DFT results

formula	space group	system	method	result	lab value
Cr2F9Li7O2	C2/m	-	r2SCAN+rVV10	computed smallest valence-to-conduction band separation at the same k-point 3.13 eV	-
B6La	Pm-3m	under 2 GPa pressure	rSCAN	computed E_gap 0.00 eV	-
Bi2MgO6Ti	R3	-	r²SCAN	mass per unit volume 7.72 g/cm³; energy relative to the most stable decomposition products 14 meV atom⁻¹; cohesive energy of the solid 5.05 eV per atom	-
AsGe2P3	Pnma	temperature: 300, bands: hse06, carriers: holes, doping: 19	perturbation theory (r2SCAN)	electronic dielectric constant supplied to AMSET 8.9	-
LuPd2Zn	Fm-3m	-	r²SCAN	magnetic moment 0.00 Bohr magnetons per atom	-
LiScSi	P-62m	-	r2SCAN, from the optical spectrum	plasma frequency of the conduction electrons 1.63 eV	-
AgBaSb	P63/mmc	lattice fixed to that of BaAgBi	B3PW91	computed E_gap 0.80 eV	-
Ag5Cu2Li5Se6	C2	-	r²SCAN	magnetic moment 0.00 Bohr magnetons per atom	-
CNb	P-6m2	-	GGA-PBEsol	mean atomic volume 11.3 Å3/atom	CNb (Fm-3m): volume 11.16 Å³/atom (diffraction)
Li2HfN2	P-3m1	-	r²SCAN	average LO phonon energy 72 meV	-
GdHSe	P-6m2	-	r²SCAN	computed E_gap 1.95 eV	-
Be	P63/mmc	-	r²SCAN	(ρλ)_c 23.35 10⁻¹⁶ Ω m²	-
BrCl5Na6	P2/m	Pb incorporated on the Na sublattice (Pb_Na) (site 1 of 4), site fraction 1/12	RPBE+D3	total spin magnetic moment of the cell 1 Bohr magnetons; highest spin magnetic moment among all atomic sites 0.214 Bohr magnetons	-
zinc-blende GeC	F-43m	-	HSE	computed E_gap 2.39 eV	-
Cr2CuO8Rb	C2/m	-	r²SCAN	computed smallest valence-to-conduction band separation at the same k-point 0.97 eV	-
Na2ThF6	P-62m	-	HSE	magnetic moment 0.00 Bohr magnetons per atom	-